First-principles data

formula; space group; case; theory; remark; result; experiment
Ti2MnNiSi2; P2_1/m, no. 11; j: 0.8, double counting: fixed, bands: pbesol, kelvin: 600; PBEsol+DMFT at 600 K with J = 0.8 eV and a fixed double counting; -; percentage of magnetic-ion-derived states at the poorer edge of the DMFT gap Eg, reported as 0 if Eg is zero or set by a wide band 0.00 %; -
PtSe2; P-3m1; -; r²SCAN-L; -; ΔEf -0.42 eV/atom; -
Y2Ti2Si3; Cmcm, no. 63; -; r²SCAN; the magnetic order is undecided; "maximum on-site magnetic moment 0.69 μ_B; Js 0.00 T; magnitude of the spin polarization at the Fermi level 0.00 %; FM stabilisation energy against the most favourable competing order -2 meV per magnetic atom"; -
CaAlSiH; P3m1, no. 156; -; HSE; -; "HSE06 differential Raman cross section per unit volume of the most intense peak above 50 cm⁻¹ 1815.2 10⁻⁹ per cm and steradian; total Raman dS/dΩ (HSE06, non-LO modes with ω > 50 cm⁻¹) 4919.2 10⁻⁹ per cm and steradian; area of the most intense Raman band as a percentage of the total spectral area (HSE06) 37 %; highest zone-centre vibrational wavenumber from HSE06, excluding the LO shift 1286 cm^-1"; -
W3MoSe4Te4; Pmm2; -; rVV10; -; lowest optical phonon frequency at Γ (imaginary shown as negative) 19.91 cm^-1; -
Ag6Te2Se; C2/m; holes; HSE06 + SOC; -; "thermopower at 600 K for a doping level of 1e+18 cm⁻³ -47 μV/K; thermopower at 600 K for a doping level of 1e+19 cm⁻³ 119 μV/K; thermopower at 600 K for a doping level of 1e+20 cm⁻³ 149 μV/K; thermopower at 600 K for a doping level of 1e+21 cm⁻³ 59 μV/K"; -
D019 Fe3Ge; P63/mmc; +1.2% uniaxial strain along [0001]; GGA-PBEsol; -; "unit cell dimension a 5.062 Å; lattice parameter c 4.211 Å; ρ_calc 8.536 g cm⁻³; nearest-neighbor distance averaged over all atoms 2.486 Å; shortest bond length from Ge to its first coordination sphere 2.531 Å; largest Ge–ligand distance in the first coordination shell 2.583 Å"; unstrained Fe3Ge (P63/mmc): a = 5.175, c = 4.226 Å
Ti2N(210) deposited on SrAl4O7(100); -; -; r²SCAN+rVV10; this method failed a lab check: work of separation; work of separation 1.42 J m-2; -
KYF4; P4/mmm, no. 123; -; GGA-PBEsol; -; static dielectric constant 7.7; -
Li8Nd7Ge10; Cmmm, no. 65; -; r²SCAN; -; N(EF) 0.15 per eV per atom; -
PbBAsS4; P21; -; HSE; -; calculated electronic band gap 2.68 eV; -
Cs2CaCd2S4; C2/m, no. 12; -; HISS+SOC; -; calculated smallest direct gap 3.459 eV; -
I4/mmm TiAl3(001) on Cmc21 HfGeTe4(010); -; -; r²SCAN+rVV10; this method failed a lab check: work of separation; work of separation 1.34 J m-2; -
Li4Mn3OF11; P1, no. 1; (2-10) surface; r²SCAN+U; may be polar; E_surf 0.44 J m-2; -
HfSiO4; I4_1/amd, no. 141; aluminum–phosphorus defect pair (Al_Si–P_Si); HSE; "Al_Si–P_Si(-4) has rearranged away from the named sites; some electrons of Al_Si–P_Si(-4) may be the host's own; shallow levels aren't counted"; minimum stable defect charge q -4 e; -
BiSb3Te6; R3m; electrons; r²SCAN + SOC; The undoped crystal's own electrons and holes change the coefficient by 10 μV/K or more up to 10¹⁹ per cm³ at 300 K, up to 10¹⁹ at 600 K and up to 10²⁰ at 900 K, and the second set's often at heavier doping and lower temperature too. Those values, of which some even have their sign reversed, hang on the gap, and on giving electrons and holes the same relaxation time. r2SCAN usually makes a gap too narrow. HSE06 gives these bands a gap of 0.13 eV; "thermopower at 900 K for a doping level of 1e+18 cm⁻³ 43 μV/K; thermopower at 900 K for a doping level of 1e+20 cm⁻³ -98 μV/K"; -